DFT results

Compound; Space group; Case; experiment; Method; Remark; Average volume per atom [A^3/atom]
monoclinic BiGeO7Ru; Cc; -; -; r2SCAN+rVV10; -; 10.9
orthorhombic Pa2Se7Sn2; Imm2; -; -; r2SCAN+rVV10; -; 25.1
pyroxene CoGe2O6Sr; -; -; -; rigid-ion Morse (force field); -; 13.1
Al3P2As; P-4m2; -; -; SCAN+rVV10; -; 21.1
monoclinic ClHSTl2; P21/m; -; -; r2SCAN+rVV10; -; 24.7
tetragonal O6Sc2W; P42/mnm; -; -; DFT (r2SCAN); -; 11.7
orthorhombic As2SnV; Pmmn; -; -; r2SCAN+rVV10; -; 20.0
orthorhombic GeO4Zr; Cmmm; -1.5% biaxial strain in the (010) plane; unstrained GeO4Zr (I41/a): volume 10.41 Å³/atom (diffraction); MACE-MPA-0 (machine-learned potential); -; 11.2
Sc5P4S; I4/m; -; -; DFT (r2SCAN); -; 18.6
orthorhombic GaIn2P3; Immm; -; -; PET-MAD-S 1.6 (machine-learned potential); -; 19.4
tetragonal Ag38Al5Sc29Ta8; P4/mmm; -; -; DFT (r2SCAN); -; 18.9
La2BiNiO6; P21/c; -; -; r2SCAN+U; -; 14.0
triclinic Al2NbTe6V; P-1; -; -; r2SCAN+rVV10; -; 28.2
cubic HfIr3; Pm-3m; -; volume 15.13 Å³/atom (diffraction); MS2; -; 15.0
tetragonal Al2BaSn2; I4/mmm; -; -; hybrid DFT (HSE06); doubtful: it relaxed to a cell whose proportions differ from the given one's by over 8%; 28.0
rhombohedral InPu3Rb3S8; R-3m; -; -; r2SCAN+rVV10; -; 29.0
orthorhombic As4CuGe2Si; Fmm2; -; -; DFT (r2SCAN); -; 22.1
tetragonal Hg2PoTe; P4/mmm; +2% uniaxial strain along [110]; -; DFT (PBEsol); -; 28.5
monoclinic Ba2Br3IO8; C2; -; -; DFT (PBEsol); -; 19.3
tetragonal Bi2CdO4; I41/amd; -; volume 17.49 Å³/atom (293 K, diffraction); DFT (r2SCAN); -; 17.7
YbCuIn2; Cmcm; -; -; DFT (PBEsol); -; 21.0
tetragonal Ga3Ni4SiY2; P-4m2; -; -; DFT (r2SCAN); -; 15.7
Mn15Si26; I-42d; -; volume 12.18 Å³/atom (diffraction); BLYP; -; 12.5
monoclinic N3Ta2; P21/m; no spin; -; DFT (r2SCAN); -; 10.0
triclinic C8H6ClN3O2S4; P-1; -; volume 13.89 Å³/atom (293 K, diffraction); r2SCAN+rVV10; -; 13.2
Zr2TiSSe5; Cm; at 1 GPa; -; rVV10; -; 23.8
orthorhombic Ag5La6Pt; Cmmm; -; -; DFT (r2SCAN); -; 27.1
orthorhombic MgP2Ra2; Cmc21; -; -; r2SCAN+rVV10; -; 32.5
RuIn3; P42/mnm; +2.4% uniaxial strain along [110]; -; vdW-DF; -; 24.9
CePdI6; P-31m; -; -; r2SCAN+rVV10; -; 39.2
triclinic Cs4SSeTe4Tl4; P-1; -0.75% biaxial strain in the (001) plane; -; PET-OMat-S+D3(BJ) (machine-learned potential); -; 42.1
trigonal B2Hf3N; P-3m1; -; -; PET-OMat-S (machine-learned potential); -; 13.2